Calculated properties

compound, space group, system, measured, theory, result
CsIF6, R-3, +1% biaxial strain in the (10-10) plane, -, PBEsol, softest optical mode frequency at q = 0 (negative if unstable) 25.49 cm^-1; mean electronic dielectric constant ε_∞ 2.327; long-wavelength index of refraction (isotropic average) 1.526
AgCu₈, "I4/mmm, No. 139", -, -, GFN1-xTB (tight binding), softest optical mode frequency at q = 0 (negative if unstable) 37.51 cm^-1
Pb4Bi2O, I4/mmm, -, -, PBEsol, softest optical mode frequency at q = 0 (negative if unstable) -104.4 cm^-1
germanium dioxide (GeO₂), "Ima2, No. 46", -, "GeO2 (P42/mnm): electronic permittivity = 4.1 (in the basal plane); GeO2 (quartz, P3121): refractive index = 1.735", r2SCAN, softest optical mode frequency at q = 0 (negative if unstable) 79.03 cm^-1; mean electronic dielectric constant ε_∞ 2.303; long-wavelength index of refraction (isotropic average) 1.518
PbSnSSe, "R3m, No. 160", at 2 GPa, -, rev-vdW-DF2, softest optical mode frequency at q = 0 (negative if unstable) 43.50 cm^-1
NaRa₂O₆Br, "Fm3̄m, No. 225", constrained to the NaRa₂O₆I lattice, -, r2SCAN, softest optical mode frequency at q = 0 (negative if unstable) 85.50 cm^-1; birefringence Δn (n_e − n_o) 0.000
Cu₂ZnBr₄, "P4̄2m, No. 111", at 3 GPa, -, PET-OMAD-S (machine-learned potential), softest optical mode frequency at q = 0 (negative if unstable) 30.93 cm^-1
Cd2GeO4, C2/m, on the lattice of Cd2HfO4, -, r2SCAN, softest optical mode frequency at q = 0 (negative if unstable) -114.1 cm^-1
MgGa₅, "P6̄2m, No. 189", -, -, PBEsol, softest optical mode frequency at q = 0 (negative if unstable) 54.50 cm^-1
NaLiSn2Br6, R3, on the lattice of NaLiSn2Cl6, -, HISS+SOC, softest optical mode frequency at q = 0 (negative if unstable) 41.30 cm^-1
Li₂BeSnS₄, "I4̄, No. 82", constrained to the Li₂BeSnSe₄ lattice, -, r2SCAN, softest optical mode frequency at q = 0 (negative if unstable) 130.1 cm^-1; mean electronic dielectric constant ε_∞ 4.488; long-wavelength index of refraction (isotropic average) 2.119; birefringence Δn (n_e − n_o) 0.111
CaNiGeSi₂, "I4mm, No. 107", -, -, PBEsol, softest optical mode frequency at q = 0 (negative if unstable) 118.4 cm^-1; e-ph resistivity at 300 K (I ∥ ab) 17.88 μΩ cm; phonon-limited resistivity along the c axis at 300 K 29.35 μΩ cm; electron-phonon coupling strength λ 0.389; electronic mean free path ℓ at 300 K 8.381 nm
HfMoTiN₃, "P3̄m1, No. 164", -, -, PBEsol, softest optical mode frequency at q = 0 (negative if unstable) 78.29 cm^-1
InSbS₃, "C2/m, No. 12", -, -, LDA, softest optical mode frequency at q = 0 (negative if unstable) 23.26 cm^-1
Cd₂HgMgS₄, "R3m, No. 160", -, -, PET-OMat-S (machine-learned potential), softest optical mode frequency at q = 0 (negative if unstable) 27.11 cm^-1
AuS₂Cl, "C222₁, No. 20", -, -, rVV10, softest optical mode frequency at q = 0 (negative if unstable) 45.90 cm^-1
MgAl₂Te₄, "P4̄2m, No. 111", -, -, PBEsol, softest optical mode frequency at q = 0 (negative if unstable) 56.28 cm^-1; mean electronic dielectric constant ε_∞ 7.443; directionally averaged lattice thermal conductivity κ_L at 300 K 4.686 W/m·K; in-plane (⊥ c) lattice thermal conductivity at 300 K 5.698 W/m·K; lattice thermal conductivity κ_L along c at 300 K 2.661 W/m·K; average lattice thermal conductivity of the isotopically pure crystal at 300 K 4.821 W/m·K
PtCd2, Fm-3m, -, -, SOGGA, softest optical mode frequency at q = 0 (negative if unstable) 129.8 cm^-1
ZrGeS3Te, P3m1, on the lattice of ZrSnS3Te, -, r²SCAN+rVV10, softest optical mode frequency at q = 0 (negative if unstable) 21.08 cm^-1
In2SSe2, Cm, -, -, SevenNet-0 (machine-learned potential), softest optical mode frequency at q = 0 (negative if unstable) 33.81 cm^-1
ScMgLa₂, "Pmm2, No. 25", -, -, HSE06, softest optical mode frequency at q = 0 (negative if unstable) 18.22 cm^-1
cesium hexafluoroosmate(V) (CsOsF₆), "R3̄, No. 148", -3% [11̄00] uniaxial strain, -, PET-OMat-S (machine-learned potential), softest optical mode frequency at q = 0 (negative if unstable) 48.63 cm^-1
ordered WSe₁.₅Te₀.₅, "P3m1, No. 156", (0001) in-plane biaxial strain of +1.5%, -, r²SCAN+rVV10, softest optical mode frequency at q = 0 (negative if unstable) 21.44 cm^-1
cubic BaZrO3, Pm-3m, -, electronic permittivity = 4, r2SCAN, softest optical mode frequency at q = 0 (negative if unstable) 104.3 cm^-1; mean electronic dielectric constant ε_∞ 4.483; long-wavelength index of refraction (isotropic average) 2.117; birefringence Δn (n_e − n_o) 0.000